We ran r2SCAN on the Se_{Si} defect in glassy Si3N4 (site-averaged) (remark: the same calculation in HSE06 failed its lab check in oxides; a learned potential made the glass) and found that its (+/0) donor level above the valence band is -0.04 eV and its (0/-) acceptor level above the valence band is 1.50 eV.

We ran r2SCAN on ThPtH (thorium platinum hydride) (P21/m) and found that its DOS at the Fermi level (SOC included) is 0.40 per eV per atom.

We ran r2SCAN on SrHfO3 (P4/mbm) (remark: has imaginary modes) and found that its frequency of the most unstable phonon mode is -105 1/cm and its max. phonon frequency is 832 1/cm.

We ran r2SCAN on ThRu3C (thorium ruthenium carbide) (Pm-3m) and found that its Th 6d PDOS per atom integrated over occupied states is 2.6, its Th 6d-band center vs. EF (occupied states) is -3.12 eV, its Th 5f PDOS per atom integrated over occupied states is 0.7, its Th 5f-band center vs. EF (occupied states) is -2.10 eV, its Ru 4d PDOS per atom integrated over occupied states is 7.0 and its Ru 4d-band center vs. EF (occupied states) is -2.64 eV.

We ran PBEsol on the (11-20) face of MgPbSnSe3 (magnesium lead tin selenide) (P3m1) (4.1 Å thick layer) and found that its surface ionization potential is 5.13 eV.

When NiV2O6 (nickel vanadium oxide) (C2/m) is calculated with HSE06, the largest unsigned sphere-projected magnetic moment among nickel sites is 1.71 Bohr magnetons.

We ran r2SCAN on intermetallic Y5Rh2In (I4/mcm) and found that its resistivity–mean free path product along the worst axis is 28.3 ×10⁻¹⁶ Ω m² and its charge-current spin polarization Pj is -13 %.

When cubic CdSe(110) grown on cubic InAs(110), fit 2 is calculated with HSE06 (remark: this method missed its lab check), the VBO (CdSe relative to InAs) is -0.92 eV and the CBO (CdSe relative to InAs) is 0.18 eV.

When ordered In0.25Al0.75As0.5Sb0.5 (R3m) is calculated with mTASK, the hole effective mass mh* harmonically averaged over directions is 0.244 m0.

When intermetallic La4YAu5 (P4/mmm) is calculated with r2SCAN, the DOS at the Fermi level (SOC included) is 0.69 per eV per atom.

We ran r2SCAN on Sr5Zr3F22 (P21212) and found that its C44 is 55.2 GPa, its C55 is 32.9 GPa and its C66 is 35.2 GPa.

We ran r2SCAN on the (011) face of intermetallic ScPtZn2 (Pmmn) and found that its surface energy σ is 1.40 J m⁻².

We ran rMS-RPBEl on intermetallic CaMg5Ag2 (Immm) and found that its mean density of states in a window of roughly ±0.2 eV centred on EF is 0.478 states/eV per atom.

In experiments on RbVO(P2O7) (P21/c), the volume is 14.31 Å³/atom (diffraction). We ran r2SCAN on RbVO(P2O7) (P21/c) and found that its volume is 14.8 Å^3/atom.

When intermetallic YRh4In3 (P4/mmm) is calculated with r2SCAN, the absorption cross section per unit volume of a small sphere in water from 400 to 700 nm is 15 μm²/μm³ and the absorption cross section per unit volume of a small sphere in water from 700 to 1350 nm is 4.8 μm²/μm³.

When Ti2Ge (P63/mmc) is calculated with MACE-MPA-0 (machine-learned potential), the volume is 15.8 Å^3/atom.